Computed values

BaCo2Si2 (I4/mmm); DFT-PBEsol; heat of formation: -0.52 eV atom⁻¹
NbCo3B2 (P6/mmm); DFT-PBE; heat of formation: -0.42 eV atom⁻¹
PtS (P42/mmc), -3% biaxial strain in the (001) plane; DFT (r2SCAN); energy relative to the unstrained structure: 18.55 meV atom⁻¹; average in-plane stress (tensile positive): -5.335 GPa
L10 titanium monoaluminide, (001) biaxial strain, ε = -3%; DFT (r2SCAN) (remark: doubtful); energy relative to the unstrained structure: 16.97 meV atom⁻¹
NbSiC (P4/nmm); PET-MAD-S 1.6 (machine-learned potential); heat of formation: -0.16 eV atom⁻¹
Ta2Te (P4/nmm); PBEsol with the coupling to phonons; Sommerfeld coefficient: 12.69 mJ/(mol K²)
L12 TaCo3 (Pm-3m), +1% uniaxial strain along [001]; DFT-PBEsol; volume per atom: 11.6 Å³/atom; vs measured: unstrained TaCo3 (Pm-3m): volume 12.36 Å³/atom (diffraction)
Cd3PI3 (Pmm2); r2SCAN+rVV10; volume per atom: 35.2 Å³/atom
ThNCl (P4/nmm); DD-r2SCANH with spin-orbit coupling; calculated band gap: 4.10 eV; vs measured: band gap 3.79 eV (UV-vis diffuse reflectance)
fcc aluminium; DFT-PBE (remark: doubtful); Voigt–Reuss–Hill shear modulus: 34.70 GPa; Young's modulus (Voigt–Reuss–Hill average): 90.78 GPa; ν (Hill average): 0.308; longitudinal wave speed c_L in a polycrystal: 6.779 km s⁻¹; transverse wave speed c_T in a polycrystalline solid: 3.571 km s⁻¹; Debye temperature from elastic wave velocities: 467.3 K; vs measured: shear modulus 26.2 GPa (high purity, annealed), Young's modulus 69 GPa (wire), Poisson's ratio 0.33 (>99.5% pure), longitudinal speed of sound 6320 m/s (acoustic wave velocities), transverse speed of sound 3.13 km/s (fcc, resonant ultrasound spectroscopy), Debye temperature 398 K (calorimetric, fitted to heat capacity curve)
BeSb2 (C2221); DFT (r2SCAN); heat of formation: 0.04 eV atom⁻¹
In2TeSe (Pmn21), two-dimensional structure, thickness 1 layer; r2SCAN+D3(BJ); cleavage energy E_cl: 0.24 J/m2